β-FeSe (P4/nmm): theory against experiment

### Volume
| source | value | notes |
|---|---|---|
| r2SCAN+D4 | 21.35 Å³/atom | calculated |
| r2SCAN+D3 | 21.09 Å³/atom | calculated |
| PBE0 | 24.92 Å³/atom | calculated |
| DFT-r2SCAN | 22.29 Å³/atom | calculated |
| B3LYP | 42.6 Å³/atom | calculated |
| RPBE | 28 Å³/atom | calculated |
| r2SCANh | 22.84 Å³/atom | calculated |
| revPBE | 30.4 Å³/atom | calculated |
| vdW-DF2 | 22.38 Å³/atom | calculated |
| LAK | 23.53 Å³/atom | calculated |
| r2SCAN+rVV10 | 21.01 Å³/atom | calculated |
| r2SCAN0 | 23.33 Å³/atom | calculated |
| HSEsol | 21.95 Å³/atom | calculated |
| PBE+U | 27.58 Å³/atom | calculated |
| experiment | 19.68 Å³/atom | 293 K, diffraction |

### Lattice constant a
| source | value | notes |
|---|---|---|
| OFR2 | 3.783 Å | calculated |
| DFT-r2SCAN | 3.931 Å | calculated |
| PBE+U | 4.257 Å | calculated |
| r2SCAN+D4 | 3.919 Å | calculated |
| revTPSS | 3.63 Å | calculated |
| r2SCAN+rVV10 | 3.91 Å | calculated |
| vdW-DF2 | 3.888 Å | calculated |
| r2SCAN+D3 | 3.912 Å | calculated |
| MS2 | 3.832 Å | calculated |
| experiment | 3.774 Å | tetragonal, PbO type, Se-deficient FeSe1-x |
| experiment | 3.775 Å | B10 |

### Bulk modulus
| source | value | notes |
|---|---|---|
| r2SCAN+rVV10 | 28.8 GPa | calculated |
| experiment | 31 GPa | high-resolution neutron powder diffraction |
| experiment | 30 GPa | tetragonal, high-pressure X-ray diffraction |

### Debye temperature
| source | value | notes |
|---|---|---|
| MS2 | 159 K | calculated |
| DFT (LDA) | 225 K | calculated |
| DFT-PBE | 78.2 K | calculated |
| HSEsol | 190 K | calculated |
| rVV10 | 218 K | calculated |
| optB88-vdW | 216 K | calculated |
| DFT-r2SCAN | 171 K | calculated |
| vdW-DF2 | 184 K | calculated |
| DFT-PBEsol | 196 K | calculated |
| r2SCAN+D3 | 212 K | calculated |
| BEEF-vdW | 149 K | calculated |
| r2SCAN0 | 193 K | calculated |
| PBE0 | 152 K | calculated |
| PBE+D3 | 242 K | calculated |
| experiment | 210 K | calorimetric, specific heat |
| experiment | 223 K | in the orthorhombic phase below about 90 K, from the low-temperature heat capacity, on a single crystal |
| experiment | 200 K | roughly, from the speeds of sound, on a single crystal |

### Lattice constant c
| source | value | notes |
|---|---|---|
| r2SCAN+rVV10 | 5.496 Å | calculated |
| revTPSS | 5.861 Å | calculated |
| r2SCAN+D4 | 5.559 Å | calculated |
| MS2 | 5.868 Å | calculated |
| OFR2 | 5.857 Å | calculated |
| vdW-DF2 | 5.923 Å | calculated |
| r2SCAN+D3 | 5.51 Å | calculated |
| DFT-r2SCAN | 5.76 Å | calculated |
| PBE+U | 6.086 Å | calculated |
| experiment | 5.52 Å | anti-B10 (anti-PbO type), tetragonal, FeSex, x between 0.8 and 1.0 |

### Cohesive energy
| source | value | notes |
|---|---|---|
| r2SCAN+rVV10 | 4.2 eV/atom | calculated |
| DFT-r2SCAN | 4.01 eV/atom | calculated |
| experiment | 707 kJ/mol, or 3.66 eV per atom | heats of formation |